Simulation summary

r2SCAN run on K3Ca2La3S8 (space group R-3m) finished: density = 3.29 g/cm³, energy above competing phases = 46 meV/atom, cohesive energy = 4.85 eV/atom
HSE06 run on Al2BAs3 (space group I-4m2), -1% biaxial strain in the (110) plane finished: computed smallest direct gap = 1.533 eV
r2SCAN+rVV10 run on monoclinic BiC₂O₃ (space group C2/m, no. 12) (remark: without LO-TO splitting) finished: highest zone-center phonon = 1812 cm-1
PBEsol+DMFT at 600 K with U = 6 eV, paramagnetic run on ZnAl4TcS8 (space group Pmn21), u: 6.0, double counting: following, kelvin: 600 finished: paramagnet's gap by DMFT = 0.3 eV, paramagnet's largest lasting local moment along one axis by DMFT = 0.9 μB, largest instantaneous local moment along one axis by DMFT = 1.53 μB
HSE06 run on triclinic CuNiF₆ (space group P-1, no. 2) finished: largest atomic moment = 1.28 μB, magnetisation = 0.13 T
PBEsol run on tetragonal NbMo₃ (space group P4/mmm, no. 123) finished: lattice constant a = 4.468 Å, lattice constant c = 3.164 Å, density = 10.01 g/cm³, mean distance to the nearest neighbour = 2.738 Å
PET-OMAD run on hexagonal Zr₃S (space group P-6m2, no. 187) finished: rise of pressure for each kelvin at fixed volume and 300 K by a learned potential = 2.09 MPa/K
PBE run on orthorhombic ScZr₂Si₃ (space group Cmcm, no. 63) finished: formation energy = -0.90 eV/atom
r2SCAN+rVV10 run on beta-GaSe (space group P63/mmc) finished: exfoliation energy = 15.0 meV/Å², exfoliation energy without the dispersion term = 2.7 meV/Å²
r2SCAN run on triclinic SnS₈F₂ (space group P1, no. 1) finished: magnetic moment = 0.00 μB/atom
r2SCAN+rVV10 run on orthorhombic lanthanum iodide (space group Cmcm, no. 63) finished: volume = 39.1 Å³/atom
r2SCAN+rVV10 run on Ba3LaAs3 (space group R3c) finished: magnetic moment = 0.00 μB/atom
vdW-DF-cx run on tetragonal LiCu₂TaSe₄ (space group I-42m, no. 121) finished: formation energy = -0.61 eV/atom
r2SCAN run on tetragonal Mn₃FeIr₆ (space group P4/mmm, no. 123) finished: density = 16.69 g/cm³, energy above competing phases = 38 meV/atom, cohesive energy = 6.00 eV/atom, states at Fermi level = 0.67 per eV per atom
PBEsol run on hexagonal BaAuP (space group P6₃/mmc, no. 194) finished: lowest optical phonon at the zone centre (negative if imaginary) = 56.65 cm⁻¹
r2SCAN run on tetragonal ThIr₄B₄ (space group P4₂/n, no. 86) finished: magnetic moment = 0.00 μB/atom
PET-MAD, by classical dynamics run on VReCo2B2 (space group Pmn21), temperature: 1600 finished: mean linear thermal expansion from 300 K to 1600 K in dynamics under a universal potential = 8.8 10⁻⁶/K
PET-OMat-S (machine-learned potential) run on Ta3GeSi5 (space group C2), (001) surface, 13.3 Å film finished: surface energy = 2.01 J/m2
PBEsol run on Pb3ZnSnGe4O14 (space group C2) finished: magnetic moment = 0.00 μB/atom
LDA run on orthorhombic Sr₂PdSe₃ (space group Immm, no. 71) finished: computed band gap = 0.00 eV
rSCAN run on B1 lithium fluoride finished: electron effective mass = 0.88 m_e
PBEsol run on WVN2 (space group P-6m2), on the lattice of TaVN2 finished: computed band gap = 0.00 eV
VASP (PBE+U) run on Hg in Ga32In4N36 finished: barrier to hole capture = 0.265 eV, log10 of the hole capture coefficient = -8.08 cm³/s, radiative electron capture coefficient = 0.269 10⁻¹³ cm³/s
PBE run on 2H-silicon carbide (space group P6₃mc, no. 186), at 2 GPa finished: volume = 10.4 Å³/atom [measured: SiC (P63mc) at ambient pressure: volume = 10.34 Å³/atom (diffraction)]